First-principles data

norsethite BaMg(CO3)2 (R-3c) by DFT (r2SCAN) => ε_inf 2.69, ε0 − ε∞ 7.65, RI 1.64, birefringence Δn 0.171, R (below Eg) 0.059, electronic dipole polarizability 10.5 Å³ per formula unit [experiment: refractive index 1.519 (at 589 nm, along c, 298 K, immersion)]
La2NiTiO6 (P21/c) by r2SCAN+U and HSE06 => ε_inf 4.89, ε0 − ε∞ 24.1, RI 2.21, birefringence Δn 0.026, R (below Eg) 0.142, electronic dipole polarizability 16.4 Å³ per formula unit
BaThBr6 (Pmma) by hybrid DFT (HSE06) => ε_inf 4.01, RI 2.00, birefringence Δn 0.120, R (below Eg) 0.112, electronic dipole polarizability 29.7 Å³ per formula unit
Ba2(NO3)(OH)3 (P-62m) by hybrid DFT (HSE06) => ε_inf 2.66, RI 1.63, birefringence Δn 0.050, R (below Eg) 0.058, electronic dipole polarizability 13.5 Å³ per formula unit [experiment: size of the birefringence 0.08 (at 589.6 nm, retardation in a polarizing microscope)]
Tl6SCl4 (P4/mnc) by r2SCAN and r2SCAN+rVV10 => ε_inf 6.17, ε0 − ε∞ 17.1, RI 2.48, birefringence Δn 0.152, R (below Eg) 0.182, electronic dipole polarizability 47.8 Å³ per formula unit
K4PdP2S8 (P-1) by r2SCAN and r2SCAN+rVV10 => ε_inf 3.98, ε0 − ε∞ 3.12, RI 1.99, birefringence Δn 0.289, R (below Eg) 0.110, electronic dipole polarizability 45.2 Å³ per formula unit
Sr3AsN (Imma) by hybrid DFT (HSE06) => ε_inf 6.90, RI 2.63, birefringence Δn 0.017, R (below Eg) 0.201, electronic dipole polarizability 20.6 Å³ per formula unit
Ca2CdAs2 (Cmc21) by hybrid DFT (HSE06) => ε_inf 8.89, RI 2.98, birefringence Δn 0.078, R (below Eg) 0.248, electronic dipole polarizability 21.7 Å³ per formula unit
MgVSiO5 (P1) by hybrid DFT (HSE06) => ε_inf 3.76, RI 1.94, birefringence Δn 0.142, R (below Eg) 0.102, electronic dipole polarizability 9.42 Å³ per formula unit
Sr4CoTaO8 (Cmmm) by hybrid DFT (HSE06) => ε_inf 4.16, RI 2.04, birefringence Δn 0.003, R (below Eg) 0.117, electronic dipole polarizability 23.1 Å³ per formula unit
CuInTeS (Cc) by r2SCAN and r2SCAN+rVV10 => ε_inf 10.5, ε0 − ε∞ 2.96, RI 3.25, birefringence Δn 0.141, R (below Eg) 0.280, electronic dipole polarizability 18.2 Å³ per formula unit
Bi2S3 (C2/m) by hybrid DFT (HSE06) => ε_inf 10.0, RI 3.16, birefringence Δn 0.739, R (below Eg) 0.270, electronic dipole polarizability 24.2 Å³ per formula unit [experiment: Bi2S3 (orthorhombic, Pnma): electronic permittivity 10.9]
CaCr2(PO4)2 (P-1) by r2SCAN+U and HSE06 => ε_inf 2.94, ε0 − ε∞ 6.01, RI 1.71, birefringence Δn 0.026, R (below Eg) 0.069, electronic dipole polarizability 15.0 Å³ per formula unit
MnBr2·2H2O (C2/m) by hybrid DFT (HSE06) => ε_inf 2.97, RI 1.72, birefringence Δn 0.143, R (below Eg) 0.070, electronic dipole polarizability 12.2 Å³ per formula unit
MgVSi2O6 (C2/c) by r2SCAN+U and HSE06 => ε_inf 2.90, ε0 − ε∞ 3.31, RI 1.70, birefringence Δn 0.016, R (below Eg) 0.068, electronic dipole polarizability 10.3 Å³ per formula unit
Mg2(SO3)(SO4) (P-1) by hybrid DFT (HSE06) => ε_inf 2.40, RI 1.55, birefringence Δn 0.083, R (below Eg) 0.047, electronic dipole polarizability 10.8 Å³ per formula unit